Formula  Space group  Case  Method  Remark  Result  observed
NaLi3Ag2Sb2  P-4m2  -  Meep, on r2SCAN+rVV10 with the gap of HSE06  -  wire-grid extinction ratio (ER) at λ = 365 nm 49.3 dB; WGP transmittance at 365 nm 58 %  -
SnZnTi  Cmmm  -  DFT-r2SCAN  -  unscreened plasma energy of the conduction electrons 3.65 eV; smallest eigenvalue of the unscreened plasma frequency tensor 3.25 eV; lowest-energy plasmon 15.50 eV; solar absorptance at zero transmittance 46 %; luminous transmittance of a 10 nm thick film 22 %; hyperbolic bandwidth 0.00 eV  -
ZnCu2Ca5  I4/mcm  -  DFT-r2SCAN  -  atomic volume 27.7 Å3/atom  -
InP(110) with a Ni2Si overlayer  -  -  DFT-r2SCAN  -  interfacial energy 1.31 J m⁻²  -
AlxGa1−xSb (x = 0.8125)/In0.0625Ga0.9375As0.3125Sb0.6875 heterostructure, strained to GaSb (001)  -  -  HSE06 + spin-orbit coupling  -  band offset CBM(In0.0625Ga0.9375As0.3125Sb0.6875) − CBM(Al0.8125Ga0.1875Sb) -0.763 eV; band offset VBM(Al0.8125Ga0.1875Sb) − VBM(In0.0625Ga0.9375As0.3125Sb0.6875) -0.307 eV; calculated E_g(Al0.8125Ga0.1875Sb) 1.37 eV; calculated E_g(In0.0625Ga0.9375As0.3125Sb0.6875) 0.301 eV  -
Sn4TeS3  Pm  electrons  r2SCAN + spin-orbit coupling  The undoped crystal's own electrons and holes change the coefficient by 10 μV/K or more up to 10¹⁸ per cm³ at 600 K and up to 10¹⁹ at 900 K, and the second set's often at heavier doping and lower temperature too. Those values hang on the gap, and on giving electrons and holes the same relaxation time. r2SCAN usually makes a gap too narrow. HSE06 gives these bands a gap of 0.66 eV  900 K Seebeck coefficient when doped to 1e+18 carriers per cubic centimeter -48 μV K⁻¹; 900 K Seebeck coefficient when doped to 1e+19 carriers per cubic centimeter -362 μV K⁻¹; 900 K Seebeck coefficient when doped to 1e+20 carriers per cubic centimeter -282 μV K⁻¹; 900 K Seebeck coefficient when doped to 1e+21 carriers per cubic centimeter -134 μV K⁻¹  -
magnesium thioaluminate  R-3m  -  DFT-HSE06  -  calculated direct gap E_g^dir 3.17 eV; calculated band-gap energy (incl. SOC) 2.95 eV  MgAl2S4 (Pnma): optical gap = 4.33 eV (at 13 K, by optical absorption, on a single crystal), band gap = 4.14 eV (single crystal, 300 K, optical energy gap)
Mg2YAs2  P-3m1  -  DFT-r2SCAN  -  Drude plasma frequency 3.87 eV; √⟨v_F²⟩ 6.55 ×10⁵ m/s; bulk resistivity × electron mean free path 22.0 ×10⁻¹⁶ Ω m²; min. plasma freq. 0.85 eV; max. plasma freq. 4.70 eV; resistivity scaling figure of merit ρλ for the best axis 14.9 ×10⁻¹⁶ Ω m²  -